Calculated properties

crystal  symmetry  case  theory  remark  result  experimental value
zinc-blende CdS  -  -  PET-OMAD-S (machine-learned potential)  -  direction-averaged CLTE at 300 K 3.453 ×10⁻⁶ K⁻¹; mode-averaged Grüneisen parameter at T = 300 K 0.402; Cp (300 K) 46.42 J/(mol K); third-law entropy at 298.15 K 73.18 J/(mol K)  CdS (P63mc): standard entropy = 17 cal/(mol K) (298.16 K); CdS (wurtzite, P63mc): linear thermal expansion coefficient = 4 10⁻⁶/K, Grüneisen parameter = -0.8 (low-temperature limit, from thermal expansion), heat capacity = 48.6 J/(mol K) (single crystal, 298 K)
B2 AuZn  Pm-3m  -  PET-OMAD-S (machine-learned potential)  -  direction-averaged CLTE at 300 K 22.94 ×10⁻⁶ K⁻¹; mode-averaged Grüneisen parameter at T = 300 K 3.385; Cp (300 K) 52.08 J/(mol K); third-law entropy at 298.15 K 94.66 J/(mol K)  linear thermal expansion coefficient = 16.4 10⁻⁶/K (293 K), heat capacity = 52.6 J/(mol K) (298 K)
hexagonal SrSi4O9  P-6c2, hexagonal  element: Sr  PET-MAD, harmonic (on a structure that the potential relaxed and DFT didn't)  -  upper-to-lower edge frequency ratio of the lowest phonon band gap (machine-learning potential, 1 if no gap) 1.03; vibrational zero-point energy calculated with a machine learning force field 95.4 meV per atom; S_vib (298 K, MLIP) 206 J/(mol K); harmonic vibrational heat capacity at T = 298 K using a machine-learning force field (MLFF) 218 J/(mol K); MLIP-predicted mean strontium phonon frequency 97 cm⁻¹; rms displacement of Sr along one axis at 298 K from a machine-learned potential 0.111 angstrom  -
BaRh2P2  I4/mmm  -  PBEsol with the coupling to phonons  -  Sommerfeld coefficient 10.70 mJ/(mol K²)  Sommerfeld coefficient = 9.2 mJ/(mol K²) (from 0.5 to 1.0 K, by heat capacity, on single crystals)
hcp Re  P63/mmc, hexagonal  -  DFT-PBEsol  -  min. optical phonon freq. at Γ (imag. as negative) 85.56 cm⁻¹; direction-averaged CLTE at 300 K 5.505 ×10⁻⁶ K⁻¹; α_⊥c(300 K) 6.009 ×10⁻⁶ K⁻¹; linear thermal expansion coefficient parallel to the c axis at 300 K 4.497 ×10⁻⁶ K⁻¹; mode-averaged Grüneisen parameter at T = 300 K 2.374; Cp (300 K) 24.82 J/(mol K)  linear thermal expansion coefficient = 6.8 10⁻⁶/K (hcp), linear thermal expansion coefficient = 6.7 10⁻⁶/K (hcp (A3), in the basal plane, 293 to 773 K), linear thermal expansion coefficient = 6.25 10⁻⁶/K (along c, 293 to 1200 K), Grüneisen parameter = 2.44, heat capacity = 25.5 J/(mol K) (293 to 373 K)
tetragonal NbAl  I41/amd, tetragonal  -  PET-OMAD-S (machine-learned potential)  -  third-law entropy at 298.15 K 54.86 J/(mol K)  -
K8SeS3  Pm-3m  -  PET-OMAD-S (machine-learned potential)  -  direction-averaged CLTE at 300 K 26.95 ×10⁻⁶ K⁻¹; mode-averaged Grüneisen parameter at T = 300 K 1.287; Cp (300 K) 299.6 J/(mol K); third-law entropy at 298.15 K 490.9 J/(mol K)  -
orthorhombic SrSn  Cmcm, orthorhombic  -  PET-OMAD-S (machine-learned potential)  -  min. optical phonon freq. at Γ (imag. as negative) 54.29 cm⁻¹; direction-averaged CLTE at 300 K 18.25 ×10⁻⁶ K⁻¹; mode-averaged Grüneisen parameter at T = 300 K 1.508; Cp (300 K) 50.16 J/(mol K); third-law entropy at 298.15 K 92.80 J/(mol K)  -
tetragonal Y2NiAu3Ge4  P-4m2, tetragonal  element: Y  a learned potential, harmonic, at constant volume, on a structure that the potential relaxed and DFT didn't  -  harmonic vibrational heat capacity at T = 298 K using a machine-learning force field (MLFF) 239 J/(mol K)  -
hexagonal CaRh3B2  P6/mmm, hexagonal  -  PBEsol, quasi-harmonic to first order, at constant pressure  -  C_p at 300 K (PBEsol) 128.4 J/(mol K)  -
L12 Cu3Pt  -  -  PET-OMAD-S (machine-learned potential)  -  direction-averaged CLTE at 300 K 13.68 ×10⁻⁶ K⁻¹; mode-averaged Grüneisen parameter at T = 300 K 2.370; Cp (300 K) 97.64 J/(mol K); third-law entropy at 298.15 K 139.68 J/(mol K)  -
Na2IBr  P4/mmm  -  DFT (LDA)  -  direction-averaged CLTE at 300 K 37.98 ×10⁻⁶ K⁻¹; mode-averaged Grüneisen parameter at T = 300 K 1.832; Cp (300 K) 103.32 J/(mol K); third-law entropy at 298.15 K 181.40 J/(mol K)  -
beta-CoAl  -  at 3 GPa  PET-OMAD-S (machine-learned potential)  -  direction-averaged CLTE at 300 K 9.073 ×10⁻⁶ K⁻¹; mode-averaged Grüneisen parameter at T = 300 K 1.647; Cp (300 K) 43.08 J/(mol K); third-law entropy at 298.15 K 40.78 J/(mol K)  CoAl (cubic, Pm-3m) at ambient pressure: standard entropy = 54.4 J/(mol K) (298 K)
rhombohedral LiAuCl2  R-3m, rhombohedral  -  r2SCAN+rVV10, harmonic  -  ω_upper/ω_lower of the lowest phonon gap (r2SCAN, 1 if none) 1.18; vibrational zero-point energy at the r²SCAN level 34.2 meV per atom; r2SCAN vibrational entropy at 298 K 146.8 J/(mol K); harmonic heat capacity C_V at 298 K (r2SCAN) 91.6 J/(mol K)  -
tetragonal LaTc2Ga2B  P4/mmm, tetragonal  at: A  a learned potential, harmonic, at constant volume, on a structure that the potential relaxed and DFT didn't  -  harmonic vibrational heat capacity at T = 298 K using a machine-learning force field (MLFF) 131.4 J/(mol K)  -
NaCl-type LiH  -  -  PET-OMAD-S (machine-learned potential)  doubtful  direction-averaged CLTE at 300 K 11.07 ×10⁻⁶ K⁻¹; mode-averaged Grüneisen parameter at T = 300 K 0.445; Cp (300 K) 27.58 J/(mol K); third-law entropy at 298.15 K 18.636 J/(mol K)  linear thermal expansion coefficient = 35.22 10⁻⁶/K (298 K), heat capacity = 29 J/(mol K) (298 K), standard entropy = 20 J/(mol K) (298.15 K)
Ba3Er4O9  R3  -  PBEsol, harmonic  -  top-to-bottom frequency ratio of the lowest-lying gap in the PBEsol phonon spectrum (1 when there is no gap) 1; ZPE (PBEsol) 47.1 meV per atom; vibrational entropy at 298 K (PBEsol) 448 J/(mol K); isochoric heat capacity at T = 298 K from harmonic lattice dynamics (DFT-PBEsol) 342 J/(mol K)  -
AlB2-type ThAl2  -  -  r2SCAN, harmonic  -  ω_upper/ω_lower of the lowest phonon gap (r2SCAN, 1 if none) 1.36; vibrational zero-point energy at the r²SCAN level 37.9 meV per atom; r2SCAN vibrational entropy at 298 K 92.4 J/(mol K)  -
monoclinic Tb2Ir2CuBe  C2/m, monoclinic  -  PBEsol, harmonic  -  top-to-bottom frequency ratio of the lowest-lying gap in the PBEsol phonon spectrum (1 when there is no gap) 1.19; ZPE (PBEsol) 30.1 meV per atom; vibrational entropy at 298 K (PBEsol) 217.8 J/(mol K); isochoric heat capacity at T = 298 K from harmonic lattice dynamics (DFT-PBEsol) 140.4 J/(mol K)  -
cubic PI3  P213, cubic  -  r2SCAN+rVV10, harmonic, at constant volume  -  harmonic heat capacity C_V at 298 K (r2SCAN) 95.2 J/(mol K)  -
rhombohedral KCaCl3  R-3, rhombohedral  -  PBEsol, harmonic  -  top-to-bottom frequency ratio of the lowest-lying gap in the PBEsol phonon spectrum (1 when there is no gap) 1.12; ZPE (PBEsol) 25.7 meV per atom; vibrational entropy at 298 K (PBEsol) 196.0 J/(mol K); isochoric heat capacity at T = 298 K from harmonic lattice dynamics (DFT-PBEsol) 119.5 J/(mol K)  KCaCl3 (orthorhombic, Pnma): standard entropy = 196.6 J/(mol K) (298 K)
trigonal BaGaGeH  P3m1, trigonal  -  PET-OMAD-S (machine-learned potential)  -  min. optical phonon freq. at Γ (imag. as negative) 97.23 cm⁻¹; direction-averaged CLTE at 300 K 19.82 ×10⁻⁶ K⁻¹; α_⊥c(300 K) 8.120 ×10⁻⁶ K⁻¹; linear thermal expansion coefficient parallel to the c axis at 300 K 43.21 ×10⁻⁶ K⁻¹; mode-averaged Grüneisen parameter at T = 300 K 1.647; Cp (300 K) 80.52 J/(mol K)  -
monoclinic TlCaF3  C2/m, monoclinic  -  a learned potential, harmonic, on a structure that the potential relaxed and DFT didn't  -  upper-to-lower edge frequency ratio of the lowest phonon band gap (machine-learning potential, 1 if no gap) 1; vibrational zero-point energy calculated with a machine learning force field 37.7 meV per atom; S_vib (298 K, MLIP) 160.0 J/(mol K)  -
half-Heusler YNiSb  -  -  PET-OMAD-S (machine-learned potential)  -  direction-averaged CLTE at 300 K 10.68 ×10⁻⁶ K⁻¹; mode-averaged Grüneisen parameter at T = 300 K 1.606; Cp (300 K) 72.48 J/(mol K); third-law entropy at 298.15 K 103.11 J/(mol K)  -